compound  symmetry  case  experimental value  theory  theoretical band gap [eV]
defect chalcopyrite magnesium gallium selenide  -  -  band gap 2.96 eV (defect chalcopyrite-like, tetragonal, powder, 300 K, UV-Vis-NIR diffuse reflectance)  HSE06  2.92
antimony selenide bromide (SbSeBr)  No. 156  -  SbSeBr (SbSI type, Pnma): band gap 1.84 eV  HSE06+D3(BJ)  1.29
SrRuSn₃  No. 107  -  -  HSE06  0.00
Cs3H2F  Immm  +1.5% biaxial strain in the (001) plane  -  HSE06  3.77
NiRh4ZnIn2  P4/mmm  -  -  HSE06  0.00
Cs₃VTe₄  No. 62  -  -  HSE06  1.73
CsKTl₂Br₄  No. 10  -  -  HSE06  3.78
C₆H₈BaO₁₀S₂  No. 2  -  -  HSE06  4.33
ordered CdSe₀.₂₅S₀.₇₅  No. 160  -  -  HSE06  1.71
Ba4Pd3Pt  Pmm2  -  -  r2SCAN  0.00
RbMgAs  No. 129  -  -  HSE06  1.78
LiS8  Cm  at 4.5 GPa  -  HSE06  0.00